Calculated properties

## Li2AlCrO4 (R-3m)
r2SCAN+U results
net moment: 0.00 μB per atom

## AgLi₂F₄ (#139)
r2SCAN results
largest atomic moment: 0.57 μB
magnetisation: 0.00 T
lead of parallel spins over the best other order: -15 meV per magnetic atom

## MoFe₃Li₄O₈ (#160)
HSE06 results
theoretical band gap: 1.87 eV

## La₂AsTe (#166)
PBE results
theoretical band gap: 0.00 eV

## VO (#160)
r2SCAN+U+rVV10 results
magnetisation: 0.00 T
lead of parallel spins over the best other order: -400 meV per magnetic atom

## ScLaSe₃ (#63)
r2SCAN+D4 results
energy of formation: -2.19 eV per atom

## Th2Te (P63/mmc)
r2SCAN results
volume: 34.4 Å³ per atom

## ZrO2 (P42/nmc), (101) surface, 14.7 Å film
HSE06 results
theoretical band gap: 5.28 eV
experimental value: bulk ZrO2 (tetragonal, P42/nmc): band gap = 5.8 eV

## ZrS (#129)
PBE results
density: 5.69 g/cm³
energy above competing phases: 183 meV/atom
cohesive energy: 6.11 eV/atom
states at Fermi level: 0.72 per eV per atom

## ReFeMn₂O₆ (#1)
r2SCAN+U results
energy of formation: -1.82 eV per atom

## NiFeGe₂ (#26), biaxially strained by -2.25% in the (001) plane
PBE results
net moment: 0.27 μB per atom

## alpha-GeTe (#160), under 1.5 GPa pressure
r2SCAN results
volume: 26.5 Å³ per atom
experimental value: GeTe (Fm-3m) at ambient pressure: volume = 27.27 Å³/atom (diffraction)

## AlScCO (#166)
HSE06 results
theoretical least direct gap: 2.42 eV

## Si₂H₂BrCl (#6)
HSE06 results
theoretical band gap: 3.43 eV

## FeNaF₄ (#15)
r2SCAN+U results
energy of formation: -2.76 eV per atom

## MgHgIn (Pnma)
r2SCAN results
density: 8.14 g/cm³
cohesive energy: 1.64 eV/atom
states at Fermi level: 0.36 per eV per atom